Computed values

DFT (r2SCAN) predicts that ZrSiS (P4/nmm) has an ω_p of 2.5 eV, a square root of the mean-square Fermi velocity of 0.61 ×10⁶ m/s, a logarithmic moment ω_ln of the Eliashberg function of 30 meV, a root-mean-square phonon energy ħω_2 weighted by electron–phonon coupling of 33 meV, a λ⟨ω²⟩ of 120 meV² and a phonon energy at which the cumulative electron-phonon coupling λ(ω) reaches half its total of 33 meV. Experiment gives it a plasma energy of 1.08 eV (along c, by polarised reflectivity).

hybrid DFT (HSE06) gives EuCrAmZrO₆ (F4̄3m, cubic) a theoretical electronic band gap of 0.00 eV.

DFT (PBEsol) predicts that Sc₅SiS₄ (I4/m, tetragonal) has an elastic shear modulus of 62 GPa and a Young's modulus of elasticity of 155 GPa.

r²SCAN+rVV10 gives argentic fluoride (Immm, orthorhombic) a magnetic moment of 0.00 μB per atom.

DFT (r2SCAN) gives SrAu₂InGa (I4̄m2, tetragonal) an elastic shear modulus of 19.0 GPa, a Young's modulus of elasticity of 52.2 GPa, a lateral contraction ratio ν of 0.38, a density of 9.48 g/cm³, a B of 69.5 GPa and a universal anisotropy index A^U of 0.48.

DFT (r2SCAN) gives HfPd₅Ge (P4/mmm, tetragonal) an average QTAIM charge of Hf of 1.87 e, an average QTAIM charge of Pd of -0.46 e and an average QTAIM charge of Ge of 0.42 e.

HSE06+D3 predicts that CdAlSbTe (Pmm2) has a formation energy per atom of -0.26 eV per atom.

DFT (r2SCAN) predicts that Pd₄AuSe (C2/c, monoclinic) has a real part of the relative permittivity at 633 nm of -6.9 and an imaginary part of the dielectric function at 633 nm of 20.

hybrid DFT (HSE06) predicts that Ga4AlAs5 (R3m) has a theoretical electronic band gap of 1.51 eV. In the lab, Al0.2Ga0.8As (alloy, F-43m) shows a band gap of 1.76 eV (film, low temperature, -400 mV bias, photocurrent onset).

r²SCAN+rVV10 gives CaLaGa₃S₇ (Cmm2, orthorhombic) an average volume per atom of 23.6 Å³/atom.

DFT (r2SCAN) gives Pd6PtSn12 (R-3) an orbital-resolved DOS at E_F for Pd 4d (eV⁻¹ per Pd atom) of 0.16, an orbital-resolved DOS at E_F for Pt 5d (eV⁻¹ per Pt atom) of 0.16, an orbital-resolved DOS at E_F for Sn 5s (eV⁻¹ per Sn atom) of 0.075 and an orbital-resolved DOS at E_F for Sn 5p (eV⁻¹ per Sn atom) of 0.39.

hybrid DFT (HSE06) gives N on O's site in Ba2ScO3F (I4mm) (site 2a at 0 0 0.48) an ε(+/0) − E_v of 1.29 eV, an E_c − ε(+/0) of 3.75 eV, an ε(0/−) − E_v of 2.35 eV and an E_c − ε(0/−) of 2.69 eV.

DFT (r2SCAN) predicts that MoFe₅Pt₆ (Immm, orthorhombic) has a first-neighbor distance r(Fe–Pt) of 2.70 angstrom and a first-neighbor distance r(Mo–Pt) of 2.71 angstrom.

r²SCAN+rVV10 with HSE06 band edges gives trigonal silicon nitride (101̄0) grown on B1 potassium fluoride (100) a valence band step from KF to Si₃N₄ of 2.95 eV and a conduction band step from KF to Si₃N₄ of 0.69 eV.

r²SCAN+rVV10 gives KAgPaSe₃ (Cmcm, orthorhombic) an electron band mass of 6.00 m_0.

r²SCAN shifted to the HSE06 gap gives Cs₂Li₃AlO₄ (Ibam, orthorhombic) a direct-transition absorption onset at α = 1 × 10⁴ cm⁻¹ of 6.11 eV, a theoretical energy difference ΔE (absorption onset minus band gap) of 0.40 eV, a direct-transition absorption onset at α = 10 × 10⁴ cm⁻¹ of 6.59 eV, a direct absorption coefficient at 589 nm of 0.00 per μm and a theoretical maximum power conversion efficiency of a 0.5 μm thick solar cell from direct absorption of 0.0 %.